Computed values

With r2SCAN+U+rVV10, we obtain for triclinic FeNb2O7 (space group P-1, triclinic) a largest atomic moment of 3.98 μB and a magnetisation of 0.00 T.

With r2SCAN meta-GGA, we obtain for tetragonal PaFe4Ni8 (space group I4/mmm, tetragonal) a largest atomic moment of 2.93 μB, a magnetisation of 1.08 T, a size of the spin polarisation at Fermi level of 50 % and a lead of parallel spins over the best other order of 41 meV per magnetic atom.

Calculations on monoclinic Co3AuO6 (space group C2/m, monoclinic) with r2SCAN+U yield a largest atomic moment of 1.10 μB, a magnetisation of 0.00 T and a lead of parallel spins over the best other order of -16 meV per magnetic atom.

Calculations on triclinic Gd2Ge2O7 (space group P1, triclinic) with r2SCAN meta-GGA (remark: the magnetic order is undecided) yield a largest atomic moment of 6.88 μB, a magnetisation of 0.00 T and a lead of parallel spins over the best other order of -1 meV per magnetic atom.

With r2SCAN meta-GGA, we obtain for quadruple perovskite CeCu3Mn4O12 (remark: the magnetic order is undecided) a largest atomic moment of 2.83 μB, a magnetisation of 0.61 T, a size of the spin polarisation at Fermi level of 3 % and a lead of parallel spins over the best other order of -85 meV per magnetic atom.

Calculations on orthorhombic CaTiVCoCu (space group Imma, orthorhombic) with r2SCAN meta-GGA (remark: the magnetic order is undecided) yield a largest atomic moment of 1.41 μB, a magnetisation of 0.00 T, a size of the spin polarisation at Fermi level of 0.00 % and a lead of parallel spins over the best other order of -2 meV per magnetic atom.

Calculations on Fe13Si3 (space group Pm-3m) with r2SCAN meta-GGA yield a largest atomic moment of 2.85 μB, a magnetisation of 2.01 T, a size of the spin polarisation at Fermi level of 48 % and a lead of parallel spins over the best other order of 94 meV per magnetic atom.

With r2SCAN meta-GGA, we obtain for triclinic Be35CoSe36 (space group P1, triclinic) a largest atomic moment of 2.28 μB, a magnetisation of 0.00 T and a lead of parallel spins over the best other order of -4 meV per magnetic atom.

With r2SCAN+U, we obtain for orthorhombic CrO(OH) (space group Pmn21, orthorhombic) a largest atomic moment of 2.41 μB, a magnetisation of 0.00 T and a lead of parallel spins over the best other order of -3 meV per magnetic atom.

With r2SCAN+U, we obtain for triclinic Sr3NiO5 (space group P-1, triclinic) (remark: the magnetic order is undecided) a largest atomic moment of 0.95 μB, a magnetisation of 0.05 T, a size of the spin polarisation at Fermi level of 100 % and a lead of parallel spins over the best other order of 1 meV per magnetic atom.

With r2SCAN meta-GGA, we obtain for TiMnPt2 (space group I4/mmm) a largest atomic moment of 4.00 μB, a magnetisation of 0.00 T, a size of the spin polarisation at Fermi level of 0.00 % and a lead of parallel spins over the best other order of -35 meV per magnetic atom.

Calculations on triclinic La3Mo2O10 (space group P1, triclinic) with r2SCAN+U (remark: the magnetic order is undecided) yield a largest atomic moment of 0.48 μB, a magnetisation of 0.05 T and a lead of parallel spins over the best other order of 0.0 meV per magnetic atom.

With r2SCAN meta-GGA, we obtain for trigonal TiFeAs2 (space group P-3m1, trigonal) a largest atomic moment of 2.85 μB, a magnetisation of 0.00 T, a size of the spin polarisation at Fermi level of 0.00 % and a lead of parallel spins over the best other order of -94 meV per magnetic atom.

With r2SCAN+rVV10, we obtain for orthorhombic BaMn2O4 (space group Pbcm, orthorhombic) a largest atomic moment of 3.10 μB, a magnetisation of 0.00 T and a lead of parallel spins over the best other order of -98 meV per magnetic atom.

With r2SCAN meta-GGA, we obtain for monoclinic Ti6IrCu (space group P21/m, monoclinic) (remark: the magnetic order is undecided) a largest atomic moment of 0.48 μB, a magnetisation of 0.00 T, a size of the spin polarisation at Fermi level of 0.00 % and a lead of parallel spins over the best other order of -3 meV per magnetic atom.

Calculations on Ti4Mn (space group R-3c) with r2SCAN meta-GGA yield a largest atomic moment of 3.50 μB, a magnetisation of 0.12 T, a size of the spin polarisation at Fermi level of 11 % and a lead of parallel spins over the best other order of 113 meV per magnetic atom.

With r2SCAN+U, we obtain for monoclinic SrLaFeMoO6 (space group P21/m, monoclinic) a largest atomic moment of 3.96 μB, a magnetisation of 0.00 T and a lead of parallel spins over the best other order of -125 meV per magnetic atom.

Calculations on Li4Mn(BO3)2 (space group Pnnm) with HSE06 hybrid DFT yield a largest atomic moment of 4.31 μB, a magnetisation of 0.00 T and a lead of parallel spins over the best other order of -1 meV per magnetic atom.

With r2SCAN+rVV10, we obtain for CuAsF5 (space group P21) a largest atomic moment of 0.74 μB, a magnetisation of 0.00 T and a lead of parallel spins over the best other order of -26 meV per magnetic atom.

With r2SCAN meta-GGA, we obtain for hexagonal Er4Co2NiSi3I (space group P-6m2, hexagonal) (remark: 4f moments left out; the magnetic order is undecided) a largest atomic moment of 0.77 μB, a magnetisation of 0.00 T, a size of the spin polarisation at Fermi level of 0.00 % and a lead of parallel spins over the best other order of -2 meV per magnetic atom.

With r2SCAN meta-GGA, we obtain for tetragonal FePd3 (space group I4/mmm, tetragonal) a largest atomic moment of 3.52 μB, a magnetisation of 0.85 T, a size of the spin polarisation at Fermi level of 33 % and a lead of parallel spins over the best other order of 124 meV per magnetic atom. Experimentally, FePd3 (AuCu3 type, Pm-3m) has an ordered moment of 2.73 μB (for Fe, literature value, atomic order possibly incomplete). Experimentally, FePd3 (Pm-3m) has a saturation moment per atom of 1.147 μB (experimental moment per unit cell).

Calculations on monoclinic SrFe2(SeO3)4 (space group P2/m, monoclinic) with r2SCAN+U yield a largest atomic moment of 4.02 μB, a magnetisation of 0.00 T and a lead of parallel spins over the best other order of -11 meV per magnetic atom.

With r2SCAN+U, we obtain for CaCo15(CO3)16 (space group R-3) a largest atomic moment of 2.65 μB, a magnetisation of 0.05 T and a lead of parallel spins over the best other order of -6 meV per magnetic atom.

With r2SCAN meta-GGA, we obtain for cubic Zr4Co2N (space group Fd-3m, cubic) a largest atomic moment of 1.32 μB, a magnetisation of 0.00 T, a size of the spin polarisation at Fermi level of 0.00 % and a lead of parallel spins over the best other order of -48 meV per magnetic atom.

With r2SCAN meta-GGA, we obtain for tetragonal LiUN2 (space group I41/amd, tetragonal) a largest atomic moment of 0.95 μB, a magnetisation of 0.00 T and a lead of parallel spins over the best other order of -34 meV per magnetic atom.

Calculations on monoclinic VO2·H2O (space group C2/c, monoclinic) with r2SCAN+U yield a largest atomic moment of 1.50 μB, a magnetisation of 0.00 T and a lead of parallel spins over the best other order of -2 meV per magnetic atom.

Calculations on rhombohedral Ca2MnAl3 (space group R-3m, rhombohedral) with r2SCAN meta-GGA yield a largest atomic moment of 3.86 μB, a magnetisation of 0.00 T, a size of the spin polarisation at Fermi level of 0.00 % and a lead of parallel spins over the best other order of -73 meV per magnetic atom.

With r2SCAN meta-GGA, we obtain for orthorhombic LaO(O2) (space group Cmcm, orthorhombic) (remark: the magnetic order is undecided) a largest atomic moment of 0.33 μB, a magnetisation of 0.00 T and a lead of parallel spins over the best other order of -1 meV per magnetic atom.

With r2SCAN+rVV10, we obtain for triclinic InAlNbSe5 (space group P1, triclinic) a largest atomic moment of 0.31 μB, a magnetisation of 0.00 T, a size of the spin polarisation at Fermi level of 0.00 % and a lead of parallel spins over the best other order of -9 meV per magnetic atom.

Calculations on monoclinic CuRuO3 (space group P21/c, monoclinic) with r2SCAN meta-GGA yield a largest atomic moment of 0.86 μB and a magnetisation of 0.00 T.